Values from experiment

Measurements on La4MnS6O (P63mc, Z = 2, diffraction) yield a cell volume of 531 Å³.

By experiment, one obtains for NaV3H6S2O14 (R-3m, hexagonal axes, 78 atoms per cell, 217 K, diffraction) a cell volume of 772 Å³.